{"formula": "MnAl(HPO4)2(OH)·6H2O", "sg": "P-1", "xc": "r2SCAN+U+rVV10", "electron effective mass me* at 12° from c [m_0]": 0.51, "effective mass of electrons at an angle of 23° to the crystallographic b axis [m_0]": 0.52, "electron effective mass m* along a direction tilted 11° from the reciprocal axis a* [m_0]": 0.54}
{"formula": "Ag₅PTe₄Br₂", "sg": "Amm2, orthorhombic", "xc": "r2SCAN+rVV10", "DOS-weighted average of E − E_VBM over occupied Te 5p states [eV]": -2.77, "Br 4p orbital occupancy per atom": 5.6, "DOS-weighted average of E − E_VBM over occupied Br 4p states [eV]": -3.20}
{"formula": "Mg₆Rh₅Cu", "sg": "Immm, orthorhombic", "xc": "r2SCAN with the coupling to phonons", "linear specific heat coefficient γel (r2SCAN, incl. any SOC correction) [mJ/(mol K²)]": 13.76}
{"formula": "LaScInN₃", "sg": "Imm2, orthorhombic", "xc": "mBEEF", "harmonic average of the effective mass of holes over crystal directions [m_0]": 0.669}
{"formula": "Na2CdSiSeTe3", "sg": "Cm", "xc": "r²SCAN", "remark": "doubtful", "harmonic average of the effective mass of holes over crystal directions [m_0]": 0.728}
{"formula": "Hf₃In", "sg": "I4/mmm, tetragonal", "xc": "r²SCAN", "G [GPa]": 64.1, "Young's modulus of elasticity [GPa]": 161, "Poisson's ratio": 0.26, "ρ_calc [g/cm^3]": 12.4, "bulk modulus [GPa]": 110, "elastic anisotropy index Aᵁ": 0.57}
{"formula": "CoFeCrO₄", "sg": "Imma, orthorhombic", "xc": "r2SCAN+U and HSE06", "position of the strongest infrared absorption band [1/cm]": 541, "integrated IR intensity (strongest peak) [km/mol]": 967, "summed IR intensity ΣI_IR [km/mol]": 4917, "maximum polar-mode LO frequency ωLO [1/cm]": 721}
{"formula": "Ni₂AgGa₂", "sg": "P4/mbm, tetragonal", "xc": "r²SCAN", "first-neighbor distance r(Ni–Ga) [angstrom]": 2.45, "first-neighbor distance r(Ag–Ga) [angstrom]": 2.67}
{"formula": "ErCoIn5", "sg": "P4/mmm", "xc": "r²SCAN", "reflectivity for light of wavelength 450 nm [%]": 62, "reflectivity for light of wavelength 550 nm [%]": 66, "reflectivity for light of wavelength 633 nm [%]": 59, "reflectivity for light of wavelength 650 nm [%]": 58}
{"formula": "CsCl-type RhGa", "xc": "r²SCAN", "reflectivity for light of wavelength 450 nm [%]": 48, "reflectivity for light of wavelength 550 nm [%]": 47, "reflectivity for light of wavelength 633 nm [%]": 42, "reflectivity for light of wavelength 650 nm [%]": 42}
{"formula": "Sc₂AlB₂", "sg": "Cmmm, orthorhombic", "xc": "r²SCAN", "Sc-3d N(EF) per eV per Sc atom": 0.42, "Al-3p N(EF) per eV per Al atom": 0.15, "B-2p N(EF) per eV per B atom": 0.13}
{"formula": "rhombohedral zinc indium sulfide", "sg": "R3m, rhombohedral", "experiment": "optical gap = 2.99 eV (from a fit that assumes a direct allowed transition, at 91 K, by optical absorption, on a single crystal)", "xc": "rVV10", "remark": "doubtful: the gap is so narrow that the bands may be crossed or inverted", "calculated minimum direct band gap [eV]": 0.082}
{"formula": "SrCa₄Pd", "sg": "Immm, orthorhombic", "xc": "r²SCAN", "ε′(633 nm)": -7.5, "ε2 at 633 nm": 4.1}
{"formula": "BaNb₈O₁₄", "sg": "Pbam, orthorhombic", "case": "temperature: 300, mass of: Nb, mass: 180.9", "xc": "Boltzmann equation in r2SCAN, with Nb's mass set to 180.9", "average lattice thermal conductivity at 300 K (BTE, r2SCAN) with the atomic mass of one element changed [W/m-K]": 6.57, "largest principal value of the r2SCAN BTE lattice thermal conductivity tensor at 300 K with the mass of one element artificially altered [W/m-K]": 8.06, "κ_lat along the lowest-conductivity axis (T = 300 K, BTE, r²SCAN, mass of one atomic species changed) [W/m-K]": 4.99, "lattice thermal conductivity anisotropy κ_max/κ_min at 300 K with one element's mass changed (BTE, r2SCAN)": 1.62, "r2SCAN BTE isotope-pure κph at T = 300 K, averaged over directions, with one element assigned a different mass [W/m-K]": 6.64, "average phonon linewidth-to-frequency ratio at 300 K from the r2SCAN Boltzmann transport equation with the mass of one element modified [%]": 1.24}
{"formula": "copper indium telluride", "sg": "I-42d, tetragonal", "experiment": "volume = 29.33 Å³/atom (diffraction)", "xc": "r²SCAN", "atomic volume [A^3/atom]": 30.4}
{"formula": "Ir2PdGa3", "sg": "P4/mmm", "xc": "GGA-PBEsol", "elastic modulus C33 [GPa]": 247.0, "elastic modulus C44 [GPa]": 53.33, "orientationally averaged unscreened plasma frequency [eV]": 5.807, "bare in-plane plasma frequency ωp,ab [eV]": 5.445, "bare c-axis plasma frequency ωp,c [eV]": 6.469, "ρ0λ averaged over transport directions [10⁻¹⁶ Ω m²]": 13.06}
{"formula": "LiCe2Ag3S6", "sg": "C2/m", "xc": "r2SCAN shifted to the HSE06 gap", "static refractive index n(0)": 3.13, "electronic part of the relative permittivity (εel)": 9.79, "n(589 nm)": 3.35, "Δn(λ → ∞)": 0.314, "birefringence (λ = 589 nm)": 0.618, "photon energy hν at the 1 per micron onset of direct absorption [eV]": 1.39}
{"formula": "CuNbO₃F", "sg": "P-1, triclinic", "xc": "r²SCAN", "pressure shift rate of the highest-frequency vibrational mode [cm-1/GPa]": 3.3, "Grüneisen parameter of the highest-frequency mode": 0.24, "lowest Grüneisen parameter among modes from 50 cm-1 upward": -0.66, "bulk modulus of elasticity [GPa]": 69}
{"formula": "HfCo₃B", "sg": "Pm-3m, cubic", "xc": "AM05", "lowest optical phonon frequency at Γ (imaginary shown as negative) [1/cm]": 127.7}
{"formula": "Mg3BN3", "sg": "P63cm", "xc": "HSE", "calculated band gap [eV]": 2.55}
{"formula": "double perovskite NaPr₂IrO₆(010) surface", "case": "top layer O, then O and Pr, from the bulk band edges", "xc": "r²SCAN", "remark": "4f levels left out", "surface electron affinity (EA) [eV]": 4.08}
{"formula": "La₄CoSb₂", "sg": "I4/mmm, tetragonal", "xc": "r2SCAN+rVV10", "unscreened free-carrier plasma energy ħω_p [eV]": 2.50, "lowest plasmon excitation energy [eV]": 11.03, "total solar absorptance of an opaque surface [%]": 55, "visible transmittance T_vis at a film thickness of 10 nm [%]": 35, "width of the photon-energy range with hyperbolic dispersion [eV]": 0.00, "interband ε2 averaged over 800–2500 nm": 22}
{"formula": "Au5Sn", "sg": "R32", "case": "+4.5% shear strain between [0001] and [1-100]", "xc": "MS-PBEl", "reflectivity at 589 nm [%]": 69.30, "n(589 nm)": 1.804, "imaginary refractive index (589 nm)": 3.955, "n(193 nm)": 1.612, "imaginary refractive index (193 nm)": 1.731}
{"formula": "BaThV₂O₈", "sg": "P-3m1, trigonal", "xc": "HSE", "calculated band gap [eV]": 5.16}